Measured properties

Measurements on KCo(Au(CN)2)3 (trigonal, P312, Z = 1, single crystal, 298 K, X-ray diffraction) yield a volume of the unit cell of 315.3 Å³.

Measurements on ErHO (F-43m, 12 atoms per cell, 295 K, neutron powder diffraction) yield a volume of the unit cell of 144.4 Å³.

By experiment, one obtains for BaSO4 (Pnma, Z = 4, diffraction) a volume of the unit cell of 346.9 Å³.

Measurements on Fe3Pt (tetragonal, I4/mmm, Z = 4) yield a volume of the unit cell of 208.2 Å³.

By experiment, one obtains for NpH5CNF5 (C2/c, Z = 8, 193 K, diffraction) a volume of the unit cell of 985.4 Å³.

Measurements on Na6W6Se2O25 (C2, 156 atoms per cell, 298 K, diffraction) yield a volume of the unit cell of 2046 Å³.

By experiment, one obtains for MoSi2 (tetragonal, I4/mmm, Z = 2) a volume of the unit cell of 80.38 Å³.

Measurements on ZrGeO4 (scheelite type, I41/a, Z = 4) yield a volume of the unit cell of 250.7 Å³.